r2SCAN+rVV10 run on tetragonal RbIn₂Sn₂ (space group I4/mmm) finished: volume = 31.9 Å³/atom
r2SCAN+rVV10 run on monoclinic Fr₂HgPo₂ (space group C2/m) finished: volume = 51.4 Å³/atom
PBE0 run on hexagonal K₃SmGa₃B₁₂S₁₂I (space group P6₃22) finished: volume = 21.2 Å³/atom; vs experiment: volume = 21.05 Å³/atom (293 K, diffraction)
rVV10 run on α-manganese molybdate finished: volume = 14.3 Å³/atom; vs experiment: volume = 14.23 Å³/atom (diffraction)
r²SCAN run on tetragonal NiAlSi₂P₄ (space group I-42m) finished: volume = 17.9 Å³/atom
r²SCAN run on orthorhombic Pt₄Au (space group Immm) finished: volume = 15.7 Å³/atom
AM05 run on monoclinic TaNO (space group C2/m), (001) biaxial strain, ε = -0.8% finished: volume = 13.2 Å³/atom; vs experiment: unstrained TaNO (C2/m): volume = 13.51 Å³/atom (diffraction)
r²SCAN run on tetragonal Sr₂AgAu₄Ge₃ (space group P-4m2) finished: volume = 21.8 Å³/atom
r²SCAN run on trigonal YMg₂Au₃ (space group P-3m1) finished: volume = 19.7 Å³/atom
HSEsol run on cubic TiPo₃O₈ (space group Ia-3) finished: volume = 12.9 Å³/atom
r²SCAN run on rhombohedral PdAu₂In₂ (space group R-3m) finished: volume = 18.4 Å³/atom
HSE run on hexagonal Pd₃Cu (space group P6₃/mmc) finished: volume = 14.3 Å³/atom
r²SCAN run on hexagonal Ca₅As₃ (space group P6₃/mcm) finished: volume = 26.4 Å³/atom
r2SCANh run on monoclinic Y₁₁AgGa₂₀O₄₈ (space group C2) finished: volume = 11.6 Å³/atom
r²SCAN run on monoclinic Au₈In₃Ge₂ (space group C2/m) finished: volume = 20.6 Å³/atom
r2SCAN+rVV10 run on orthorhombic CsTl₂PbCl₅ (space group Immm) finished: volume = 35.4 Å³/atom
r2SCAN+rVV10 run on tetragonal Ba₂Bi (space group I4/mmm) finished: volume = 44.3 Å³/atom
r²SCAN run on trigonal Ta₂ZrSi₂C₅ (space group P3m1) finished: volume = 13.0 Å³/atom
r²SCAN run on hexagonal Hf₄PN₃ (space group P6₃/mmc) finished: volume = 13.0 Å³/atom
HISS run on hexagonal HfPtNiGa (space group P-6m2) finished: volume = 15.6 Å³/atom
AM05 run on SrPdGa3 (space group I4mm) finished: volume = 20.1 Å³/atom
r2SCAN+rVV10 run on monoclinic Ag₂Pb₃Br₈ (space group C2/m) finished: volume = 32.8 Å³/atom
GGA-PBEsol run on permingeatite (Cu₃SbSe₄), under uniaxial strain of +1% in the [001] direction finished: volume = 22.1 Å³/atom; vs experiment: unstrained Cu3SbSe4 (I-42m): volume = 22.59 Å³/atom (diffraction)
r²SCAN run on orthorhombic LaCo₂GeN (space group Cmcm) finished: volume = 14.8 Å³/atom
MS-B86bl run on gamma-iron finished: volume = 11.9 Å³/atom; vs experiment: volume = 11.89 Å³/atom (diffraction)
r²SCAN run on tetragonal Pb₂LaNbO₆ (space group I4/m) finished: volume = 15.4 Å³/atom
BEEF-vdW run on rhombohedral ordered In₀.₈Al₀.₂N (space group R3m) finished: volume = 15.1 Å³/atom
rev-vdW-DF2 run on gray As (space group R-3m) finished: volume = 22.2 Å³/atom; vs experiment: volume = 21.33 Å³/atom (78 K, diffraction)
rMS-RPBEl run on tetragonal BaRuAs (space group P4/nmm) finished: volume = 29.4 Å³/atom
r²SCAN run on trigonal Sc₃YO₆ (space group P3m1) finished: volume = 11.6 Å³/atom
r2SCAN+D3(BJ) run on orthorhombic C₂Cl₄N₃P (space group Cmcm), under 8 GPa finished: volume = 15.1 Å³/atom
vdW-DF-cx run on Cr3Si-type Nb₃Pt finished: volume = 17.0 Å³/atom; vs experiment: volume = 17.13 Å³/atom (diffraction)